Calculated properties

Ta2CSeTe, sheet / LDA / mean density of states in a window of roughly ±0.2 eV centred on EF: 0.158 states/eV per atom
ordered Ge₀.₅Si₁.₅C₃ (space group Cm), at 10 GPa / WC / mean density of states in a window of roughly ±0.2 eV centred on EF: 0.145 states/eV per atom
SrMgAgAl₂ (space group Imm2), in the SrMgInAl₂ lattice / MS0 / mean density of states in a window of roughly ±0.2 eV centred on EF: 0.483 states/eV per atom
La₄As (space group Pm3̄m) / WC / mean density of states in a window of roughly ±0.2 eV centred on EF: 1.843 states/eV per atom
Ti₂ZrVGe₂ (space group P4̄m2), (001) plane strained biaxially by -1.5% / PBEsol+SOC / mean density of states in a window of roughly ±0.2 eV centred on EF: 0.852 states/eV per atom
V₄AgAlC₂ (space group P6̄m2) / HISS / mean density of states in a window of roughly ±0.2 eV centred on EF: 0.438 states/eV per atom
Ca₂LaLu (space group P4mm) / r²SCAN / mean density of states in a window of roughly ±0.2 eV centred on EF: 1.223 states/eV per atom / Fermi-surface average of vF: 1.603 10⁵ m/s / directionally averaged bare plasma frequency: 1.916 eV / unscreened plasma energy in the basal plane: 1.977 eV / bare c-axis plasma frequency ωp,c: 1.787 eV / orientationally averaged ρλ figure of merit: 34.10 10⁻¹⁶ Ω m²
AuAl8 (space group I4/mmm), (100) surface, 8.5 Å film / LDA (VWN) (remark: doubtful) / mean density of states in a window of roughly ±0.2 eV centred on EF: 0.403 states/eV per atom
AgAu (space group Pmma) / r²SCAN / mean density of states in a window of roughly ±0.2 eV centred on EF: 0.271 states/eV per atom / Fermi-surface average of vF: 11.77 10⁵ m/s
HfTaSnTe₆ (space group P3m1), +1.5% uniaxial deformation along [11̄00] / rev-vdW-DF2 / mean density of states in a window of roughly ±0.2 eV centred on EF: 0.594 states/eV per atom / strain energy per atom: 0.986 meV/atom / uniaxial stress (tension positive): 0.809 GPa
Mg2Cu2Al (space group Immm) / GGA-PBEsol / mean density of states in a window of roughly ±0.2 eV centred on EF: 0.314 states/eV per atom / arithmetic mean of the Voigt and Reuss shear moduli: 42.29 GPa / VRH-averaged elastic modulus E: 107.5 GPa / directionally averaged bare plasma frequency: 6.861 eV / orientationally averaged ρλ figure of merit: 10.40 10⁻¹⁶ Ω m² / isotropic Poisson ratio (VRH): 0.271
(001) TiGaAl surface (space group I4₁/amd), 12.0 Å thick film / r²SCAN+SOC / mean density of states in a window of roughly ±0.2 eV centred on EF: 0.442 states/eV per atom
NbMo₂RuN₄ (space group P3m1) / HSE12s / mean density of states in a window of roughly ±0.2 eV centred on EF: 0.419 states/eV per atom
Hf₃VP₄ (space group P3m1), in the Hf₃TiP₄ lattice / PBEsol+SOC / mean density of states in a window of roughly ±0.2 eV centred on EF: 0.594 states/eV per atom / maximum local spin moment: 0.404 μ_B / max. abs. orbital moment on a single atom: 0.019 μ_B
Ti₃Ta₂N₄ (space group C2/m), at 4 GPa / HSE / mean density of states in a window of roughly ±0.2 eV centred on EF: 0.207 states/eV per atom
V2MoAu (space group P4/mmm) / TPSS / mean density of states in a window of roughly ±0.2 eV centred on EF: 1.135 states/eV per atom / Fermi-surface average of vF: 2.619 10⁵ m/s
NiRh2Zn3 (space group P4/mmm), on the lattice of NiAu2Zn3 / GGA-PBEsol / mean density of states in a window of roughly ±0.2 eV centred on EF: 0.600 states/eV per atom / bare c-axis plasma frequency ωp,c: 4.362 eV / orientationally averaged ρλ figure of merit: 11.09 10⁻¹⁶ Ω m² / ρλ figure of merit for basal-plane transport: 9.915 10⁻¹⁶ Ω m² / c-axis resistivity scaling figure of merit (ρ0λ): 14.55 10⁻¹⁶ Ω m²
MgAu2GeO4 (space group I-4), on the lattice of MgAg2GeO4 / r²SCAN / mean density of states in a window of roughly ±0.2 eV centred on EF: 0.364 states/eV per atom
HfCr₃C₂N₂ (space group C2/m) / r²SCAN+rVV10 / mean density of states in a window of roughly ±0.2 eV centred on EF: 0.391 states/eV per atom
B19 TiAu martensite, (001) plane strained biaxially by +1% / MS-PBEl / mean density of states in a window of roughly ±0.2 eV centred on EF: 0.792 states/eV per atom / Fermi-surface average of vF: 3.469 10⁵ m/s / spin polarisation of the electronic states near the Fermi level: 13.86 % / maximum local spin moment: 0.849 μ_B / strain energy per atom: 1.992 meV/atom / ⟨σ∥⟩ (tension positive): 2.125 GPa [experimental value: unstrained TiAu (orthorhombic Pmma): ordered moment = 0.15 μB (for Ti, neutron diffraction)]
Zr₃Fe₂Ir (space group P4/mmm) / SOGGA / mean density of states in a window of roughly ±0.2 eV centred on EF: 0.642 states/eV per atom / spin polarisation of the electronic states near the Fermi level: 43.62 % / maximum local spin moment: 0.965 μ_B
Ru₂Ir (space group P6̄m2) / LDA / mean density of states in a window of roughly ±0.2 eV centred on EF: 0.818 states/eV per atom
chromium(II) sulfide (space group P6₃/mmc), in the CrSe lattice / GGA-PBEsol / mean density of states in a window of roughly ±0.2 eV centred on EF: 0.745 states/eV per atom / Fermi-surface average of vF: 3.156 10⁵ m/s / spin polarisation of the electronic states near the Fermi level: 49.92 % / maximum local spin moment: 3.376 μ_B [experimental value: unstrained CrS (monoclinic, C2/c): ordered moment = 3.4 μB (for Cr, neutron diffraction)]
FeMgSe (space group P3̄m1) / LDA (VWN) / mean density of states in a window of roughly ±0.2 eV centred on EF: 0.731 states/eV per atom / spin polarisation of the electronic states near the Fermi level: -65.98 % / maximum local spin moment: 2.189 μ_B
FeRuPd2 (space group P3m1) / r²SCAN (remark: doubtful) / mean density of states in a window of roughly ±0.2 eV centred on EF: 0.938 states/eV per atom / Fermi-surface average of vF: 3.464 10⁵ m/s / spin polarisation of the electronic states near the Fermi level: 3.61 % / maximum local spin moment: 2.813 μ_B
CsCl-type RhIn (space group Pm-3m), -0.5% biaxial strain in the (110) plane / HSE / mean density of states in a window of roughly ±0.2 eV centred on EF: 0.334 states/eV per atom / Fermi-surface average of vF: 7.606 10⁵ m/s
BaLa₂Ir (space group R3̄m), (0001) plane strained biaxially by +1% / AM05 / mean density of states in a window of roughly ±0.2 eV centred on EF: 0.901 states/eV per atom
TaWS3Te (space group P3m1), +1% uniaxial strain along [1-100] / r²SCAN / mean density of states in a window of roughly ±0.2 eV centred on EF: 0.426 states/eV per atom
Ni₅Ag (space group P4/mmm) / PBEsol+SOC / mean density of states in a window of roughly ±0.2 eV centred on EF: 1.547 states/eV per atom / maximum local spin moment: 0.645 μ_B / max. abs. orbital moment on a single atom: 0.056 μ_B
V₃B₄ (space group Immm) / vdW-DF-cx / mean density of states in a window of roughly ±0.2 eV centred on EF: 0.408 states/eV per atom
ZrCu₂Ga (space group P6₃/mmc), in the ZrCu₂Sn lattice / r²SCAN / mean density of states in a window of roughly ±0.2 eV centred on EF: 0.499 states/eV per atom
MnCoSi (space group P6̄2m) / GGA-PBEsol / mean density of states in a window of roughly ±0.2 eV centred on EF: 0.750 states/eV per atom / spin polarisation of the electronic states near the Fermi level: -15.06 % / maximum local spin moment: 2.719 μ_B [experimental value: MnCoSi (Pnma): ordered moment = 2.2 μB (for Mn, roughly, in the non-collinear state)]